DFT results

- Rb₂UTcO₆ [Fm3̄m, no. 225]: r2SCAN+U crystallographic density D_x 7.08 g/cc
- GdSI [Pmmn]: r2SCAN with spin-orbit coupling in second variation orbital magnetic moment of the most magnetic atom (r2SCAN) 0.017 μ_B
- EuO(OH) [P2₁/m, no. 11]: DFT (r2SCAN) volume per atom 11.8 Å3/atom
- SeS5 [P1]: MACE-MPA-0+D3(BJ) (machine-learned potential) (remark: doubtful: it relaxed to a cell whose proportions differ from the given one's by over 8%) formation energy from the elements -0.04 eV atom⁻¹
- KTaTe3 [P63/mmc]: r2SCAN+rVV10, from the optical spectrum ω_p,intra 1.58 eV
- NaAgI₂ [P3m1, no. 156]: hybrid DFT (HSE06) calculated band-gap energy 3.08 eV
- Cs₂Ni₃P₂I₂ [Fmm2, no. 42], at 2 GPa: DFT (PBEsol) largest Cs–ligand distance in the first coordination shell 3.889 Å, volume strain ε_V -10.25 %
- BaBeBP₂ [Pmc2₁, no. 26]: r2SCAN, from the optical spectrum ω_p,intra 2.63 eV
- SrAlSiH [P3m1]: PBE0@PBE calculated band-gap energy 1.61 eV [measured: optical gap 0.63 eV (at an unstated temperature, by optical absorption)]
- cubic Li₃Bi, -1.5% uniaxial strain along [111]: PBEsol0 calculated band-gap energy 1.32 eV [measured: unstrained Li3Bi (Fm-3m): band gap 0.7 eV (thermal gap)]
- HfNbN2 [P-6m2]: DFT (PBEsol) wavenumber of the lowest-lying optical phonon at the Brillouin zone centre (negative if imaginary) 140.2 1/cm, ρ_ab (phonon-limited, 300 K) 25.19 μΩ-cm, phonon-limited resistivity along the c axis at 300 K 67.07 μΩ-cm, EPC constant λ 0.425
- L12 PdCu₃, +1.6% biaxial strain in the (001) plane: MEAM (force field) wavenumber of the lowest-lying optical phonon at the Brillouin zone centre (negative if imaginary) 114.3 1/cm